Q: What does r2SCAN give for monoclinic TbCuS2 (P21/c, No. 14)?
A: The mean atomic volume is 18.6 A^3/atom.
As measured, it has a volume of 18.56 Å³/atom (diffraction).

Task: estimate the PET-MAD-S 1.6 (machine-learned potential) result for AgIn (P-6m2).
Answer: mean atomic volume 20.6 A^3/atom

Task: estimate the HSE06+D3 result for tetragonal ordered In0.5Ga0.5Te (I4/mcm, No. 140).
Answer: mean atomic volume 27.6 A^3/atom

Task: estimate the r2SCAN+rVV10 result for orthorhombic Sb2O3 (Ama2, No. 40).
Answer: mean atomic volume 18.1 A^3/atom
In experiments on Sb2O3 (Fd-3m), the volume is 17.34 Å³/atom (diffraction).

Q: What does rev-vdW-DF2 give for trigonal Pt2Te3 (P-3m1, No. 164)?
A: The mean atomic volume is 28.5 A^3/atom.
In experiments on Pt2Te3 (R-3m), the volume is 23.54 Å³/atom (diffraction).

Q: What does r2SCAN give for orthorhombic Rh4TlAs3 (Imm2, No. 44)?
A: The mean atomic volume is 16.7 A^3/atom.

Q: What does r2SCAN give for cubic Mn2TaGa (Fm-3m, No. 225)?
A: The mean atomic volume is 14.6 A^3/atom.

Task: estimate the r2SCAN result for orthorhombic Cu6InBi (Pmm2, No. 25).
Answer: mean atomic volume 14.9 A^3/atom

Q: What does r2SCAN+rVV10 give for rhombohedral AuTaN2 (R-3m, No. 166)?
A: The mean atomic volume is 13.2 A^3/atom.

Q: What does r2SCAN give for SrCu2P2 (I4/mmm)?
A: The mean atomic volume is 16.6 A^3/atom.

Task: estimate the PBEsol result for B2 RuHf.
Answer: mean atomic volume 16.4 A^3/atom
In the lab, it shows a volume of 16.77 Å³/atom (diffraction).

Task: estimate the LDA result for Ca2N (R-3m) (at 1 GPa).
Answer: mean atomic volume 21.6 A^3/atom
When Ca2N (R-3m) at ambient pressure is measured, the volume is 24.02 Å³/atom (298 K, diffraction).

Q: What does optB88-vdW give for Ga2InAs2Sb (I-4m2)?
A: The mean atomic volume is 28.2 A^3/atom.

Q: What does r2SCAN+rVV10 give for La2PI2 (P-3m1)?
A: The mean atomic volume is 35.3 A^3/atom.

Task: estimate the r2SCAN result for hexagonal LiSrP (P63/mmc, No. 194).
Answer: mean atomic volume 22.2 A^3/atom

Q: What does r2SCAN+rVV10 give for NbSn2 (Fddd)?
A: The mean atomic volume is 22.3 A^3/atom.
Measurements on NbSn2 (Fddd) find a volume of 22.19 Å³/atom (diffraction).

Q: What does r2SCAN give for hexagonal Li2CuN (P63/mmc, No. 194)?
A: The mean atomic volume is 8.9 A^3/atom.

Task: estimate the PBEsol result for rhombohedral ordered AlAs0.5P0.5 (R-3m, No. 166).
Answer: mean atomic volume 17.0 A^3/atom

Q: What does r2SCAN give for orthorhombic Cr3SiN (Cmcm, No. 63)?
A: The mean atomic volume is 11.2 A^3/atom.

Task: estimate the AM05 result for trigonal Sc3PtAu2 (P-3m1, No. 164).
Answer: mean atomic volume 18.3 A^3/atom

Task: estimate the PET-OMat-S (machine-learned potential) result for MgHgS2 (P-4m2) (+1% biaxial strain in the (001) plane).
Answer: mean atomic volume 25.0 A^3/atom

Q: What does r2SCAN+D4 give for rhombohedral Bi2Te3 (R-3m)?
A: The mean atomic volume is 35.4 A^3/atom.
As measured, it has a volume of 33.95 Å³/atom (diffraction).

Q: What does PET-OMat-S (machine-learned potential) give for Sr2InNbS6 (Pmm2)?
A: The mean atomic volume is 26.5 A^3/atom.

Q: What does r2SCAN+rVV10 give for TiTa4MoSn2 (P-4m2)?
A: The mean atomic volume is 17.9 A^3/atom.